Computed values

With r2SCAN, we obtain for Ti2MnAl3 [P6_3/mmc] an energy above hull of 29 meV/atom, a cohesive energy of 4.28 eV/atom, a states at Fermi level of 0.42 per eV per atom, an unenhanced Sommerfeld coefficient of 5.88 mJ/(mol K²) and a density of 4.11 g/cm³. Calculations on Ti3NTe [Cmcm] with r2SCAN yield an energy above hull of 120 meV/atom, a cohesive energy of 5.31 eV/atom, a states at Fermi level of 0.77 per eV per atom, an unenhanced Sommerfeld coefficient of 9.00 mJ/(mol K²), a density of 6.30 g/cm³ and a formation energy with spin-orbit coupling of -1.087 eV/atom. With r²SCAN+rVV10, we obtain for Sr2GaBiSb [Pmmn] an energy above hull of 79 meV/atom, a cohesive energy of 3.30 eV/atom, a states at Fermi level of 0.35 per eV per atom, an unenhanced Sommerfeld coefficient of 4.10 mJ/(mol K²), a density of 5.71 g/cm³ and a formation energy with spin-orbit coupling of -0.849 eV/atom. With r2SCAN, we obtain for CoPd9Cu2 [P4/mmm] an energy above hull of 17 meV/atom, a cohesive energy of 4.16 eV/atom, a states at Fermi level of 0.91 per eV per atom, an unenhanced Sommerfeld coefficient of 25.8 mJ/(mol K²) and a density of 11.15 g/cm³. With r2SCAN, we obtain for Sr2CaGa2Ge2 [Immm] an energy above hull of 27 meV/atom, a cohesive energy of 3.40 eV/atom, a states at Fermi level of 0.27 per eV per atom, an unenhanced Sommerfeld coefficient of 4.41 mJ/(mol K²) and a density of 4.48 g/cm³. Calculations on MgCo3Al2 [P4/mmm] with r2SCAN yield an energy above hull of 111 meV/atom, a cohesive energy of 4.09 eV/atom, a states at Fermi level of 0.32 per eV per atom, an unenhanced Sommerfeld coefficient of 4.50 mJ/(mol K²) and a density of 5.87 g/cm³. Calculations on Y2Ni3ZnGa4 [P-4m2] with r2SCAN yield an energy above hull of 36 meV/atom, a cohesive energy of 4.08 eV/atom, a states at Fermi level of 0.58 per eV per atom, an unenhanced Sommerfeld coefficient of 13.7 mJ/(mol K²) and a density of 7.05 g/cm³. With r2SCAN, we obtain for Ir2VIn [P4/mmm] an energy above hull of 71 meV/atom, a cohesive energy of 5.73 eV/atom, a states at Fermi level of 0.44 per eV per atom, an unenhanced Sommerfeld coefficient of 4.16 mJ/(mol K²), a density of 14.97 g/cm³ and a formation energy with spin-orbit coupling of -0.390 eV/atom. Calculations on CoNi3Al4 [P4/mmm] with r2SCAN yield an energy above hull of 6 meV/atom, a cohesive energy of 4.77 eV/atom, a states at Fermi level of 0.39 per eV per atom, an unenhanced Sommerfeld coefficient of 7.28 mJ/(mol K²) and a density of 6.10 g/cm³. Calculations on La2CoInBi [P4/mmm] with r²SCAN+rVV10 yield an energy above hull of 157 meV/atom, a cohesive energy of 4.36 eV/atom, a states at Fermi level of 0.46 per eV per atom, an unenhanced Sommerfeld coefficient of 5.45 mJ/(mol K²), a density of 8.10 g/cm³ and a formation energy with spin-orbit coupling of -0.623 eV/atom. With r2SCAN, we obtain for Y2Ga [I4/mcm] an energy above hull of 60 meV/atom, a cohesive energy of 4.18 eV/atom, a states at Fermi level of 0.74 per eV per atom, an unenhanced Sommerfeld coefficient of 5.22 mJ/(mol K²) and a density of 5.00 g/cm³. Calculations on Mn3Ni2 [P4/mmm] with r2SCAN yield an energy above hull of 0.0 meV/atom, a cohesive energy of 4.03 eV/atom, a states at Fermi level of 0.39 per eV per atom, an unenhanced Sommerfeld coefficient of 4.60 mJ/(mol K²) and a density of 7.28 g/cm³. With r2SCAN, we obtain for chalcopyrite TlCuS2 [I-42d] an energy above hull of 1 meV/atom, a cohesive energy of 3.29 eV/atom, a states at Fermi level of 0.017 per eV per atom, an unenhanced Sommerfeld coefficient of 0.16 mJ/(mol K²), a density of 6.19 g/cm³ and a formation energy with spin-orbit coupling of -0.312 eV/atom. In the lab, TlCuS2 (I-42d) shows a density of 6.13 g/cm³ (chalcopyrite, 298 K) and a formation enthalpy of -98.61 kJ/mol, or -0.2555 eV/atom (298 K, EMF with liquid electrolyte). With r2SCAN, we obtain for Sc3MgRh [C2/m] an energy above hull of 40 meV/atom, a cohesive energy of 4.27 eV/atom, a states at Fermi level of 0.66 per eV per atom, an unenhanced Sommerfeld coefficient of 7.80 mJ/(mol K²) and a density of 4.14 g/cm³. With r2SCAN, we obtain for Sc3IrC4 [C2/m] an energy above hull of 0.0 meV/atom, a cohesive energy of 6.83 eV/atom, a states at Fermi level of 0.17 per eV per atom, an unenhanced Sommerfeld coefficient of 3.20 mJ/(mol K²), a density of 6.71 g/cm³ and a formation energy with spin-orbit coupling of -0.625 eV/atom. Calculations on V12FeSi3 [Pmmm] with r2SCAN yield an energy above hull of 3 meV/atom, a cohesive energy of 5.07 eV/atom, a states at Fermi level of 0.91 per eV per atom, an unenhanced Sommerfeld coefficient of 34.2 mJ/(mol K²) and a density of 6.15 g/cm³. With r2SCAN, we obtain for KNi2P2 [C2/m] an energy above hull of 0.0 meV/atom, a cohesive energy of 3.98 eV/atom, a states at Fermi level of 0.28 per eV per atom, an unenhanced Sommerfeld coefficient of 3.25 mJ/(mol K²) and a density of 3.84 g/cm³. Calculations on VCrSi4 [P2] with r2SCAN yield an energy above hull of 23 meV/atom, a cohesive energy of 4.81 eV/atom, a states at Fermi level of 0.28 per eV per atom, an unenhanced Sommerfeld coefficient of 3.90 mJ/(mol K²) and a density of 4.93 g/cm³. With r2SCAN, we obtain for Fe3Ni6Cu [P2_1/m] an energy above hull of 63 meV/atom, a cohesive energy of 4.63 eV/atom, a states at Fermi level of 0.59 per eV per atom, an unenhanced Sommerfeld coefficient of 13.9 mJ/(mol K²) and a density of 8.73 g/cm³. Calculations on Ba7In10 [R-3m] with r2SCAN yield an energy above hull of 38 meV/atom, a cohesive energy of 2.83 eV/atom, a states at Fermi level of 0.42 per eV per atom, an unenhanced Sommerfeld coefficient of 17.0 mJ/(mol K²) and a density of 5.81 g/cm³. With r2SCAN, we obtain for Sc3ZrPd4 [R-3m] an energy above hull of 28 meV/atom, a cohesive energy of 5.10 eV/atom, a states at Fermi level of 0.72 per eV per atom, an unenhanced Sommerfeld coefficient of 13.60 mJ/(mol K²) and a density of 7.45 g/cm³. Calculations on Zr2Zn3Al [Pmm2] with r2SCAN yield an energy above hull of 12 meV/atom, a cohesive energy of 3.67 eV/atom, a states at Fermi level of 0.46 per eV per atom, an unenhanced Sommerfeld coefficient of 6.54 mJ/(mol K²) and a density of 6.52 g/cm³. With r2SCAN, we obtain for Ti2NiIn [P4/mmm] an energy above hull of 82 meV/atom, a cohesive energy of 4.39 eV/atom, a states at Fermi level of 0.71 per eV per atom, an unenhanced Sommerfeld coefficient of 6.64 mJ/(mol K²) and a density of 6.88 g/cm³. Calculations on MgHfZn4 [P6/mmm] with r2SCAN yield an energy above hull of 0.0 meV/atom, a cohesive energy of 2.57 eV/atom, a states at Fermi level of 0.27 per eV per atom, an unenhanced Sommerfeld coefficient of 3.78 mJ/(mol K²), a density of 7.77 g/cm³ and a formation energy with spin-orbit coupling of -0.237 eV/atom. With r2SCAN, we obtain for Sc2CoSi3 [Cm] an energy above hull of 121 meV/atom, a cohesive energy of 5.12 eV/atom, a states at Fermi level of 0.55 per eV per atom, an unenhanced Sommerfeld coefficient of 7.74 mJ/(mol K²) and a density of 4.23 g/cm³. With r2SCAN, we obtain for La4RuPd3 [Pmm2] an energy above hull of 2 meV/atom, a cohesive energy of 4.98 eV/atom, a states at Fermi level of 0.63 per eV per atom, an unenhanced Sommerfeld coefficient of 11.92 mJ/(mol K²) and a density of 8.11 g/cm³. Calculations on LaNiGe [I4_1md] with r2SCAN yield an energy above hull of 0.0 meV/atom, a cohesive energy of 4.92 eV/atom, a states at Fermi level of 0.75 per eV per atom, an unenhanced Sommerfeld coefficient of 5.31 mJ/(mol K²) and a density of 7.08 g/cm³. With r2SCAN, we obtain for Zr3Co8Pt [R3m] an energy above hull of 68 meV/atom, a cohesive energy of 5.34 eV/atom, a states at Fermi level of 0.79 per eV per atom, an unenhanced Sommerfeld coefficient of 22.4 mJ/(mol K²), a density of 9.59 g/cm³ and a formation energy with spin-orbit coupling of -0.289 eV/atom. With r2SCAN, we obtain for La5Pt2Au2 [Cmce] an energy above hull of 42 meV/atom, a cohesive energy of 5.16 eV/atom, a states at Fermi level of 0.95 per eV per atom, an unenhanced Sommerfeld coefficient of 20.25 mJ/(mol K²), a density of 9.79 g/cm³ and a formation energy with spin-orbit coupling of -0.952 eV/atom. Calculations on Rb6KO4 [P6_3mc] with r²SCAN+rVV10 yield an energy above hull of 39 meV/atom, a cohesive energy of 2.68 eV/atom, a states at Fermi level of 0.89 per eV per atom, an unenhanced Sommerfeld coefficient of 23.1 mJ/(mol K²) and a density of 3.96 g/cm³. With r2SCAN, we obtain for Co2RhIrSe8 [P2/m] an energy above hull of 26 meV/atom, a cohesive energy of 3.89 eV/atom, a states at Fermi level of 0.29 per eV per atom, an unenhanced Sommerfeld coefficient of 8.4 mJ/(mol K²), a density of 7.80 g/cm³ and a formation energy with spin-orbit coupling of -0.372 eV/atom. Calculations on YSc2Ni [Immm] with r2SCAN yield an energy above hull of 82 meV/atom, a cohesive energy of 4.38 eV/atom, a states at Fermi level of 1.12 per eV per atom, an unenhanced Sommerfeld coefficient of 10.60 mJ/(mol K²) and a density of 4.45 g/cm³.